Computed values

MgRu2O8 (P1) / r2SCAN+rVV10 / volume 16.3 Å³ per atom
TaCr2InB4 (Pmmm) / N12 / volume 10.2 Å³ per atom
Cu3PO4 (P-43m) / DFT (r2SCAN) / volume 11.2 Å³ per atom
SrTeF6 (Fdd2) / DFT (r2SCAN) / volume 15.5 Å³ per atom
Ag2RhAu (Cmmm) / hybrid DFT (HSE06) (remark: doubtful) / volume 16.7 Å³ per atom
Au4AgIn (C2/m) / DFT-LDA / volume 17.2 Å³ per atom
MoVS3Se (Pm) / r2SCAN+D3(BJ)-ATM / volume 18.4 Å³ per atom
BaAgCuS2 (Cmme) / DFT (r2SCAN) / volume 22.0 Å³ per atom
BCN (P2/m) / DFT (r2SCAN) / volume 5.8 Å³ per atom
LaNiSn (P4/nmm) / DFT (PBEsol) / volume 22.1 Å³ per atom
AgMg2GaS4 (I-42m) / DFT-LDA / volume 21.2 Å³ per atom
TlAsO3 (P-31c) / r2SCAN+rVV10 / volume 15.6 Å³ per atom
InTaO4 (Cmcm) / TPSS / volume 15.3 Å³ per atom [measured: InTaO4 (P2/c): volume = 11.98 Å³/atom (diffraction)]
NiSnS (Pca21) / DFT (r2SCAN) / volume 17.0 Å³ per atom
Pb2Nb2O3(SeO3)4 (C2/c) / optB88-vdW / volume 15.8 Å³ per atom [measured: volume = 15.45 Å³/atom (293 K, diffraction)]
perovskite LaInO3 / hybrid DFT (HSE06) / volume 14.0 Å³ per atom [measured: volume = 13.97 Å³/atom (295 K, diffraction)]